Computed values

Crystal, Symmetry, System, Theory, Remark, Result, measured
CuRbCl2F, I4/mcm, -, r2SCAN+U, -, nearest neighbours (Cu–F) 1.94 Å; nearest neighbours (Cu–Cl) 2.25 Å; nearest neighbours (Rb–Cl) 3.30 Å, -
Pd3Ta2Se8, Pbam, "Ta_Pd, 4g position, fractional coordinates 0.14, 0.28, 0, growth environment where the defect forms most readily", r2SCAN with HSE06 band edges, further charges may be stable, formation energy with Fermi level at valence band top (charge +3) -0.01 eV; formation energy with Fermi level at valence band top (charge +2) -0.12 eV; formation energy with Fermi level at valence band top (charge +1) 0.02 eV; formation energy with Fermi level at valence band top (charge 0) 1.20 eV, -
SiAsSe3 (0001), R-3, "top layer 3 Se, then Si, from the bulk band edges", r2SCAN+rVV10, -, surface ionization energy 5.32 eV, -
Sr3Si5, Fdd2, -, r²SCAN, -, mean Bader basin volume (Sr) 20.0 Å³; mean Bader basin volume (Si) 29.0 Å³, -
EuKO2, R-3m, -, r²SCAN, -, formation energy -2.63 eV/atom, -
VBa2O4, I4/mmm, "(100) plane strained biaxially by +3%, remaining dimensions unchanged", r²SCAN, -, mean distance to the nearest neighbour 2.168 Å; shortest distance from V to its first shell of neighbours 1.878 Å; longest distance from V to its first shell of neighbours 2.077 Å, -
TiO2, C2/m, -, r²SCAN, -, elastic constant (C11) 310 GPa; elastic constant (C12) 140 GPa; elastic constant (C13) 145 GPa; elastic constant (C22) 450 GPa; elastic constant (C23) 91.3 GPa; elastic constant (C33) 175 GPa, -
CaY2Zn6, P6/mmm, -, r²SCAN, -, elastic constant (C11) 139 GPa; elastic constant (C12) 42.2 GPa; elastic constant (C13) 42.3 GPa; elastic constant (C33) 73.6 GPa; elastic constant (C44) 37.3 GPa, -
Ta3ZrGe4Te4, I4mm, -, rVV10, -, density of states within about 0.4 eV of the Fermi level 0.453 states/eV per atom; shear modulus (Hill average) 28.69 GPa; Young's modulus (Hill average) 72.52 GPa; elastic constant C11 168.9 GPa; elastic constant C12 25.48 GPa; elastic constant C13 22.41 GPa, -
InMg2CuSe4, Cm, -, r2SCAN+rVV10, -, field gradient Vzz (Cu) 3.60 ×10²¹ V/m²; field gradient's asymmetry (Cu) 0.45; quadrupole coupling size (Cu) 19.1 MHz; highest NQR line (Cu) 9.89 MHz; field gradient Vzz (In) -6.24 ×10²¹ V/m²; field gradient's asymmetry (In) 0.00, -
Pt5Gd2Si2, P4/mmm, -, HSE06, without LO-TO splitting, highest zone-center phonon frequency 412 cm-1, -
InHg2AgSe4, Cm, -, r2SCAN+rVV10, "may be too low, without LO-TO splitting", highest phonon frequency 231 cm-1, -
SrPtBi2, Cmmm, -, HISS, -, elastic Debye temperature 154.0 K, "SrPtBi2 (orthorhombic LuNiSn2-type, Pnma): Debye temperature = 173 K (ceramic, calorimetric, low-temperature heat capacity)"
Ca3Sr3As4P2, P-62m, -, r2SCAN and r2SCAN+rVV10, signs depend on the cell's orientation, electrons' part of the Pockels coefficient (r11) -0.48 pm/V, -
LuYO4, Cm, "v_Y, in equilibrium with the host's decomposition products", r2SCAN with HSE06 band edges, further charges may be stable, formation energy with Fermi level at valence band top (charge -2) 6.70 eV; formation energy with Fermi level at valence band top (charge -3) 9.12 eV, -
UNa2O4, Pccn, -, r2SCANh, -, net magnetic moment 0.00 μB/atom, -
Pd4Li3Ge, I4/mmm, -, r²SCAN, -, states at the Fermi level per eV per atom of its element (Pd 4d) 0.22; states at the Fermi level per eV per atom of its element (Ge 4s) 0.056; states at the Fermi level per eV per atom of its element (Ge 4p) 0.54, -
Pd7GeSb2, I4/mmm, -, r²SCAN, -, bulk modulus 146 GPa, -
Ga2InAuLa, Imm2, -, r²SCAN, -, states at Fermi level with spin-orbit coupling 0.26 per eV per atom, -
V2MgO4, Cmcm, magnetic moments reversed on every other (010) plane, r²SCAN, -, density of states within about 0.4 eV of the Fermi level 0.568 states/eV per atom; largest spin moment on one atom 1.523 μB; energy relative to the ferromagnetic start -45.28 meV per V atom, "V2MgO4 (tetragonally distorted spinel, I-4m2): ordered moment = 0.47 μB (for V, neutron diffraction)"
Kr, P63/mmc, -, SevenNet-0+D3(BJ) (machine-learned potential), -, volume 51.9 Å³/atom, -
TaSn2LaO6, Fm-3m, -, vdW-DF-C09, -, mean electron effective mass 0.26 m_e, -
amorphous Al48Zr31La21 oxynitride with 13% N, -, -, r2SCAN+rVV10, a learned potential made the glass, Cahill-Pohl minimum thermal conductivity at 300 K 1.1 W/(m K); Cahill-Pohl minimum thermal conductivity at high temperature 1.2 W/(m K); longitudinal speed of sound 6.00 km/s; transverse speed of sound 3.09 km/s, -
AgAlS2, P3m1, -1.6% biaxial strain in the (11-20) plane, PBEsol, -, "energy relative to the unstrained cell 5.201 meV/atom; mean in-plane stress, positive in tension -2.895 GPa", -
Ac4SiGeI4, P2/m, "(001) plane strained biaxially by +2.4%, remaining dimensions unchanged", rev-vdW-DF2, doubtful, hole mass (harmonic mean over directions) 0.513 m_e, -
TlGaF6, R-3, -, LDA, -, calculated band gap 2.76 eV, -
La4Sr3O9, R3, -, r²SCAN, -, electronic permittivity 3.79; ionic permittivity 32.6; refractive index 1.95; birefringence 0.011; reflectance below the gap 0.103; electronic polarisability 34.3 Å³ per formula unit, -
LiMn2P3O10, P21/m, -, r2SCAN+U, -, nearest neighbours (P–O) 1.50 Å; nearest neighbours (Li–O) 1.99 Å; nearest neighbours (Mn–O) 2.13 Å, -
Pt3Ca2Si, R-3m, -, r²SCAN, -, plasma frequency 4.92 eV; rms Fermi velocity 6.17 ×10⁵ m/s; resistivity times mean free path 13.7 ×10⁻¹⁶ Ω m²; lowest plasma frequency 3.99 eV; highest plasma frequency 6.38 eV; resistivity times mean free path along best axis 8.58 ×10⁻¹⁶ Ω m², -
LiAgCeBr6, P-31c, -, r2SCAN+rVV10, -, energy above hull 10 meV/atom; cohesive energy 3.46 eV/atom; density 4.72 g/cm³, -
Al2CuKSe4, I-4, -, PBEsol, without LO-TO splitting, highest zone-center phonon frequency 364 cm-1, -
P63mc BeO(10-10) on Fm-3m Al(100), -, -, r2SCAN+rVV10, this method missed its lab check, static permittivity of the film along the normal 6.70, -